First-principles data

RuIn2 (P4/mmm); r²SCAN; mean atomic volume: 21.1 Å^3/atom
PuCrNaO6 (P2_1/c, No. 14); r²SCAN; mean atomic volume: 14.4 Å^3/atom
SnInO4 (I-4m2); MACE-MPA-0 (machine-learned potential); mean atomic volume: 15.2 Å^3/atom
PbCaI4 (C2/m, No. 12); r2SCAN+rVV10; mean atomic volume: 41.4 Å^3/atom
Ti3Ta5C4 (Cm, No. 8); HSE; mean atomic volume: 13.4 Å^3/atom
CaBa4Ge (P4/nmm, No. 129); r²SCAN; mean atomic volume: 49.4 Å^3/atom
AgPtCa2 (P2_1/m, No. 11); r²SCAN; mean atomic volume: 24.4 Å^3/atom
Pb2(BO3)Br (P321); r²SCAN; mean atomic volume: 20.9 Å^3/atom
SnNiPt2 (P4/mmm, No. 123); PET-OMat-S (machine-learned potential); mean atomic volume: 15.6 Å^3/atom
Al2B3N5 (R3m, No. 160), under 5 GPa; PET-OMat-S (machine-learned potential); mean atomic volume: 7.6 Å^3/atom
sudovikovite (PtSe2); r2SCAN+D4; mean atomic volume: 21.6 Å^3/atom; vs lab value: volume 20.18 Å³/atom (diffraction)
LiS8 (P-1, No. 2), under 1.5 GPa; HSE06+D3(BJ); mean atomic volume: 18.7 Å^3/atom